Simulation summary

[r2SCAN meta-GGA] Zn₄AgCu [P4/mmm, tetragonal]: states at the Fermi level per eV per atom of its element (Cu 3d) = 0.049, states at the Fermi level per eV per atom of its element (Ag 4d) = 0.025, states at the Fermi level per eV per atom of its element (Zn 3d) = 0.004
[r2SCAN meta-GGA] Ra3Cm2MoO9 [P-3m1]: formation energy = -2.98 eV per atom
[r2SCAN meta-GGA] Mg₂₃Y₆Te [Fm3̄m, cubic]: field gradient Vzz (Y) = 2.05 ×10²¹ V/m², field gradient's asymmetry (Y) = 0.00, field gradient Vzz (Te) = 0.00 ×10²¹ V/m²
[r²SCAN+rVV10] Bi₂PtRhBa [P2₁/m, monoclinic]: permittivity at 633 nm (ε1) = -3.9, permittivity at 633 nm (ε2) = 12
[r2SCAN meta-GGA] IrBa₂O₄ [I4/mmm, tetragonal]: electrons per atom (filled shells, Ba 5p) = 5.9, band centre from the Fermi level (filled shells, Ba 5p) = -12.09 eV, electrons per atom (filled shells, Ir 5d) = 6.7, band centre from the Fermi level (filled shells, Ir 5d) = -3.77 eV, electrons per atom (filled shells, O 2p) = 5.1, band centre from the Fermi level (filled shells, O 2p) = -3.59 eV
[r2SCAN meta-GGA] CaSrSi [F-43m]: volume = 33.9 Å³ per atom; vs measured: CaSrSi (Pnma): volume 30.63 Å³/atom (diffraction)
[r2SCAN meta-GGA] huntite-type NdGa₃B₄O₁₂, excess electron self-trapped as a small polaron: trapping energy = 0.82 eV, level below conduction band = 3.07 eV, distortion energy = 2.25 eV
[HSE06 + spin-orbit coupling] Mo₂ZnO₇ [P2₁, monoclinic], n-type conduction (remark: The electrons are so heavy that they may hop rather than move in bands, which the calculation assumes): Seebeck coefficient at 300 K (doping 1e+18 per cm³) = -748 μV/K, Seebeck coefficient at 300 K (doping 1e+19 per cm³) = -550 μV/K, Seebeck coefficient at 300 K (doping 1e+20 per cm³) = -352 μV/K, Seebeck coefficient at 300 K (doping 1e+21 per cm³) = -161 μV/K
[r2SCAN meta-GGA] FeCrP [Pnma, orthorhombic]: mean field temperature = 1300 K, Curie Weiss temperature = -1280 K, magnon bandwidth = 284 meV
[r2SCAN meta-GGA] Ra4ScWReO12 [R3m]: hole mass (in the ab plane) = 3.7 m_e, hole mass (along c) = 41 m_e
[HSE06 hybrid DFT] Pd₄SrO₈ [R3̄m, rhombohedral]: calculated band gap = 1.52 eV
[OFR2] YZrZn6 [P-6m2] (remark: doubtful: it includes the strain energy of another functional's geometry): formation energy = -0.30 eV per atom
[r2SCAN meta-GGA] Co₂TiZr [Fm3̄m, cubic]: reflectance (450 nm) = 51 %, reflectance (550 nm) = 47 %, reflectance (633 nm) = 48 %, reflectance (650 nm) = 48 %
[r2SCAN meta-GGA] Ge₃O₄ [Pbam, orthorhombic]: highest phonon frequency = 700 cm-1, mean phonon frequency = 343 cm-1, Debye temperature of the mean phonon frequency = 659 K, widest phonon gap = 0 cm-1, zero point energy = 63.9 meV/atom, isochoric specific heat at 298 K = 0.482 J/(g K)
[r2SCAN meta-GGA] Hf3Zn5 [Cmcm], (110) surface: surface energy = 1.67 J/m²
[PET-OMat-S (machine-learned potential)] PbSnZn₂Sb₄ [I4̄, tetragonal], at 6 GPa: lowest optical phonon at the zone centre (negative if imaginary) = 18.37 cm⁻¹